Compound & Symmetry & System & Theory & Remark & Formation energy from the elements [eV per atom] & expt. \\
\hline
Fe-Co-Ga compound FeCo$_{2}$Ga$_{4}$ & I4/mmm, No. 139 & - & HSE & doubtful & 0.02 & - \\
Ba$_{2}$Ag$_{2}$HfSe$_{5}$ (barium silver hafnium selenide) & C2/m, No. 12 & - & r2SCAN+rVV10 & - & -1.47 & - \\
LaFeAl$_{2}$O$_{6}$ (lanthanum iron aluminum oxide) & P4/mmm, No. 123 & - & r²SCAN & not the ground state & -2.73 & - \\
La$_{2}$CuN (lanthanum copper nitride) & Cmcm, No. 63 & - & r²SCAN & - & -0.81 & - \\
Sr4GeN4 & C2/c & - & r²SCAN & - & -0.77 & - \\
C$_{14}$H$_{14}$Cl$_{2}$CuN$_{2}$ & P$\bar{1}$, No. 2 & - & r2SCAN+rVV10 & - & -0.11 & - \\
Mg-In compound Mg$_{2}$In & Immm, No. 71 & - & r²SCAN & - & -0.11 & - \\
Hf3N4 & Pnma & - & r²SCAN & - & -1.87 & - \\
Mg-Pd-Ga-Al compound Mg$_{3}$PdGa$_{2}$Al$_{3}$ & P$\bar{6}$2m, No. 189 & - & LDA & doubtful: it includes the strain energy of another functional's geometry & -0.35 & - \\
LiIn2AsS2 & I-4m2 & - & GAM & - & -0.55 & - \\
KAgCl3 & R-3c & started as R3c & PET-OMat-S (machine-learned potential) & - & -1.21 & - \\
Mg-Ag-In compound MgAg$_{4}$In & C2/m, No. 12 & - & r²SCAN & - & -0.11 & - \\
Na2RhF5 & Cmcm & - & r²SCAN & - & -2.40 & - \\
LaScGe & I4/mmm & no spin & r²SCAN & - & -0.80 & - \\
FrLaO$_{2}$ (francium lanthanum oxide) & P6$_{3}$/mmc, No. 194 & - & r²SCAN & - & -2.74 & - \\
Mn-Pd-Sn compound Mn$_{5}$Pd$_{6}$Sn & P2/m, No. 10 & - & r²SCAN & - & -0.51 & - \\
CsCl-type RuGa & - & - & r²SCAN & - & -0.33 & formation enthalpy -70.8 kJ/mol (by direct synthesis calorimetry) \\
As$_{4}$GeS$_{8}$ & F$\bar{4}$3m, No. 216 & - & rSCAN & - & -0.15 & - \\
SnSe$_{5}$ (tin selenide) & C2/m, No. 12 & - & r2SCAN+rVV10 & - & -0.12 & - \\
D03 Fe$_{3}$Ga & - & - & r²SCAN & - & -0.06 & - \\
D019 WCo3 & P63/mmc & - & r²SCAN & - & 0.09 & - \\
NH$_{4}$AgWS$_{4}$ & I$\bar{4}$, No. 82 & - & r2SCAN+rVV10 & - & -0.44 & - \\
Hf$_{5}$In$_{2}$N$_{3}$ (hafnium indium nitride) & R$\bar{3}$m, No. 166 & - & GGA-PBEsol & - & -1.27 & - \\
chromous fluoride & P2$_{1}$/c, No. 14 & - & PET-OMATPES (a learned potential that was trained on r2SCAN), at its own relaxed structure and not DFT's & - & -2.78 & formation enthalpy -757 kJ/mol, or -2.62 eV/atom (298 K) \\
CrB & Cmcm & - & LDA & - & -0.58 & formation enthalpy -75.4 kJ/mol, or -0.391 eV/atom (orthorhombic) \\
Ba3Sr3Zn4 & Amm2 & - & r²SCAN & - & -0.11 & - \\
Ti$_{3}$Sn$_{2}$O$_{8}$ (titanium tin oxide) & Pbam, No. 55 & - & r²SCAN & - & -2.67 & - \\
Ca-Ti-Pt compound CaTiPt & P4/nmm, No. 129 & - & r²SCAN & - & -0.79 & - \\
Mo-Ni-Al compound MoNi$_{3}$Al$_{2}$ & P4/mmm, No. 123 & - & WC & doubtful: it includes the strain energy of another functional's geometry & -0.42 & - \\
SmYMn2AlGe2Si & Amm2 & - & r²SCAN & - & -0.62 & - \\
Ga$_{3}$BN$_{2}$P$_{2}$ & P$\bar{4}$m2, No. 115 & - & r²SCAN & - & -0.40 & - \\
Mg-Ag-In compound Mg$_{6}$AgIn$_{2}$ & C2/m, No. 12 & - & r²SCAN & - & -0.10 & - \\